DFT results

1. GaNb₃Ti₄ (Im3̄m): PBE mass per unit volume 6.59 g/cm3, E_compound − E_competing phases 90 meV atom⁻¹, cohesive energy 5.66 eV per atom, DOS at the Fermi level 1.86 per eV per atom
2. F₃H₅Mg₄ (Imm2): PBE+D3(BJ) formation energy per atom -1.57 eV per atom
3. Ge₂N₃Na (Imm2), gap: HSE06, wavelength: 589, thickness: 500: r2SCAN with independent particles and HSE06's gap, at long wavelengths static refractive index in the independent-particle approximation 2.12, static birefringence Δn (IPA) 0.042
4. LaFeN2 (I-42d): r2SCAN mass per unit volume 6.46 g/cm3, E_compound − E_competing phases 244 meV atom⁻¹, cohesive energy 5.31 eV per atom
5. Cu₂KP₂Y (P3̄m1), face: (0 0 1): a learned potential, on slabs that it relaxed and DFT didn't area-weighted surface energy of the Wulff shape (MLIP-relaxed slabs, no DFT relaxation) 0.85 J m-2, fractional contribution of the dominant facet family to the Wulff surface area, using MLFF-relaxed rather than DFT-relaxed slabs 29 %, flatness of the Wulff construction from slabs optimized with a machine-learned interatomic potential and not with DFT 1.54, Wulff shape elongation (MLIP-relaxed slabs, no DFT relaxation) 1, ECS sphericity from MLFF-relaxed slabs without DFT relaxation 0.90, A({001})/A_total in the Wulff construction (slabs relaxed by MLIP only, not DFT) 29 %
6. CFK₃O₃ (R3̄c): r2SCAN formation energy per atom -2.17 eV per atom
7. Cl₆CuHoSn (R3): r2SCANh volume per atom 27.9 A^3/atom
8. hcp Sc (P63/mmc): PET-MAD-S 1.6 (machine-learned potential) elastic stiffness constant C44 34.93 GPa, VRH Poisson's ratio 0.208, longitudinal wave velocity of the polycrystalline aggregate 5.649 km s⁻¹, transverse wave speed cT in a polycrystalline solid 3.430 km s⁻¹, ΘD (elastic) 384.7 K [observed: C44 = 27.7 GPa (α, hcp, 300 K), Poisson's ratio = 0.279 (hcp, α, 298 K), longitudinal speed of sound = 5.57 km/s (polycrystal, transducer transit time), transverse speed of sound = 3.07 km/s, Debye temperature = 345.3 K (α, 0 K, calorimetric)]